First-principles data

Na2Ca3PaTe6 [C2/m] was studied in r2SCAN+rVV10, where its electron DOS effective mass equals 6.9 m₀, its effective density of states for electrons at T = 300 K equals 4.5e+20 cm⁻³, its gap to the next-higher conduction band in the same spin channel equals 0.01 eV, its density of states effective mass of holes equals 20 m₀, its effective density of states for holes at T = 300 K equals 2.2e+21 cm⁻³ and its energy offset ΔE to the next same-spin valence band equals 0.88 eV. In the lab, Ti6O (P-31c) shows a volume of 15.49 Å³/atom (diffraction). Ti6O [P-31c] was studied in SevenNet-0 (machine-learned potential), where its atomic volume equals 15.3 A^3/atom. ordered Sn0.2Ge0.8Te0.8Se0.2 [R3m, rhombohedral] was studied in r2SCAN+rVV10 and r2SCAN, where its largest thickness-shear coupling k² equals 26.1 %, its maximum effective transverse piezoelectric coefficient e_31,f equals 3.17 C/m2 and its maximum harvesting FOM (e_31,f)²/(ε_0ε_r) equals 8.7 GPa. Within r2SCAN, C-type gallium metaphosphate(010) surface is found to have a specific surface energy of 1.80 J m⁻². Within r2SCAN, BaYF5 [C2/c, monoclinic] (at 300 kelvin) is found to have a frequency below which phonons contribute 50% of κ_L of 54 cm-1 and a frequency below which phonons contribute 90% of κ_L of 193 cm-1. Within HSE06 + SOC, Na2MgPb [P63/mmc, hexagonal] is found to have an electrical conductivity per relaxation time σ/τ of the undoped material at 300 K of 17 ×10¹⁸ per Ω m s, an electrical conductivity per relaxation time σ/τ of the undoped material at 600 K of 18 ×10¹⁸ per Ω m s and an electrical conductivity per relaxation time σ/τ of the undoped material at 900 K of 21 ×10¹⁸ per Ω m s. Within r2SCAN+U, FeSn2F11 [Ibam, orthorhombic] is found to have a formation energy per atom of -2.54 eV/atom. Within r2SCAN+U, ordered Cd0.5Zn0.5NiF4 [Cmmm, orthorhombic] is found to have a hole eff. mass (b direction) of 3.0 m₀, an effective hole mass parallel to a of 3.4 m₀ and a m_h* (∥ c) of 4.3 m₀. As_Zr in polar orthorhombic zirconium oxide was studied in r2SCAN with HSE06 band edges, where its ZPL (h⁺ capture at q = 0) equals 2.86 eV, its E_rel (h⁺ capture at q = 0) equals 1.69 eV, its mean phonon energy E_ph for capture of a hole by the 0 charge state equals 42 meV, its lower-bound estimate of the Huang–Rhys parameter S for hole trapping in charge state 0 equals 40.1, its crossing-point barrier for nonradiative multiphonon hole capture by the center in charge state 0 equals 0.20 eV and its luminescence band maximum for radiative capture of a hole by the defect with charge 0 equals 1.17 eV. BaAg2SnGe [P4/nmm, tetragonal] was studied in r2SCAN, where its first-neighbor distance r(Ag–Ge) equals 2.64 Å, its first-neighbor distance r(Ag–Sn) equals 2.89 Å and its first-neighbor distance r(Ba–Ag) equals 3.54 Å. La4As2PS [P2/m] was studied in r2SCAN+rVV10, where its average Bader charge of La equals 1.67 e, its average Bader charge of As equals -1.72 e, its average Bader charge of P equals -1.78 e and its average Bader charge of S equals -1.46 e. Ta2Nb(100) surface [I4/mmm, tetragonal] (t_film = 8.2 Å) was studied in r2SCAN+SOC (remark: doubtful: it includes the strain energy of another functional's geometry), where its specific surface energy equals 2.61 J m⁻². KSi [P-43n] was studied in r2SCAN, where its stiffness matrix element C11 equals 33.6 GPa, its stiffness matrix element C12 equals 9.9 GPa and its stiffness matrix element C44 equals 8.4 GPa. the monoclinic La2Si2O7(011)/rhombohedral BiAlO3(11-20) interface was studied in r2SCAN+rVV10, where its shortest nearest-neighbour distance across the interface equals 2.11 Å. monoclinic gadolinium niobate(11-1) surface (O-terminated, with Gd beneath) was studied in r2SCAN, where its sphere-integrated magnetic moment of the topmost gadolinium atoms equals 6.80 μ_B. Al_Zn (site 4 of 4) in MgZn2O3 [Pm, monoclinic] (1 out of 16) was studied in r2SCAN+SOC (remark: doubtful: it includes the strain energy of another functional's geometry), where its ΔE_sub equals -2.74 eV. Within r2SCAN+U+rVV10, Rb3TlMn2Cl9 [P-3m1] is found to have a first-neighbor distance r(Mn–Cl) of 2.47 Å, a first-neighbor distance r(Tl–Cl) of 2.76 Å and a first-neighbor distance r(Rb–Cl) of 3.61 Å. Within vdW-DF-cx, Pb2HfSnO6 [R3] is found to have a calculated largest energy gap near the Fermi level of 2.874 eV and a calculated E_gap (HOMO-LUMO) of 2.874 eV. V_Te in Ba2OTe [P4/nmm, tetragonal] was studied in DD-RSH-CAM, where its (2+/+) CTL above the VBM equals 2.03 eV, its (2+/+) CTL below the CBM equals 1.18 eV, its (+/0) CTL above the VBM equals 2.94 eV and its (+/0) CTL below the CBM equals 0.26 eV. Within r2SCAN, Y2Pd12Sn7 [P-3, trigonal] is found to have a D(E_F) of 0.32 per eV per atom. LiSbN2 [I-42d, tetragonal] was studied in r2SCAN, where its density equals 4.93 g/cm^3 and its cohesive energy equals 3.48 eV/atom. Within rVV10, BiSb3S3 [R-3m] (-2% biaxial strain in the (0001) plane) is found to have a density of states N(E) averaged over approximately E_F ± 0.4 eV of 0.120 states/eV per atom, an E_strain of 5.929 meV/atom and a direction-averaged in-plane stress σ_ip (positive for tension) of -1.719 GPa. Mn2Si2O7 [Cmcm, orthorhombic] was studied in r2SCAN+U, where its energy offset ΔE to the next same-spin valence band equals 0.00 eV. Within HSE06, Ru3Co [P-6m2, hexagonal] (remark: doubtful: the cells may be in different spin or electronic states, so their differences needn't come from the stated change) is found to have a density of states N(E) averaged over approximately E_F ± 0.4 eV of 0.675 states/eV per atom, a spin polarisation near the Fermi level of -16.91 % and a maximum local spin moment of 2.205 μ_B.